r2SCAN gives WCo3 (P-6m2) a theoretical band gap of 0.00 eV. HSE06 predicts that Be$_{2}$ZnHgS$_{4}$ (P$\bar{4}$2m) has a theoretical band gap of 2.97 eV. HSE06 predicts that Sn$_{5}$CdS$_{6}$ (C2/m) (keeping the Pb$_{5}$CdS$_{6}$ lattice) has a theoretical band gap of 0.82 eV. HSE06 predicts that K$_{8}$Pb$_{2}$O$_{7}$(O$_{2}$) (P1) has a theoretical band gap of 2.66 eV. HSE06 predicts that SrSnSe$_{2}$ (Cm) has a theoretical band gap of 0.70 eV. r2SCAN predicts that ZrRu$_{5}$Ga$_{4}$ (P4/mmm) has a theoretical band gap of 0.00 eV. PBE0 gives BeAl2O4 (Pnma) (on the r2SCAN structure) a theoretical band gap of 9.08 eV. As measured, it has a band gap of 9.0 eV (single crystal, 300 K, estimate from VUV reflection and luminescence excitation spectra). HSE06 predicts that K3BaCe2O6 (C2/m) has a theoretical band gap of 0.61 eV. r2SCAN-L predicts that potassium lithium mercury fluoride (K2LiHgF6) (Fm-3m, #225) has a theoretical band gap of 0.00 eV. HSE06 predicts that cesium calcium uranium selenide (Cs3Ca2USe6) (C2/m, #12) has a theoretical band gap of 2.39 eV. HSE06 gives K$_{4}$Tl$_{8}$La$_{4}$SeS$_{11}$ (Pm) a theoretical band gap of 2.05 eV. WC predicts that In2Ga2AsSb3 (Pmm2) (+2% biaxial strain in the (100) plane, other dimensions held) has a theoretical band gap of 0.00 eV. r2SCAN-L predicts that TiNiGe (P$\bar{6}$2m) has a theoretical band gap of 0.00 eV. PBEsol+DMFT predicts that Nb4AuSiC2 (P-6m2) has a theoretical band gap of 0.00 eV. r2SCAN gives FeCo$_{15}$Ni$_{4}$ (P4/mmm) (P = 5 GPa) a theoretical band gap of 0.00 eV. HSE06 gives Ti$_{4}$Nb$_{3}$ (I4/mmm) a theoretical band gap of 0.00 eV.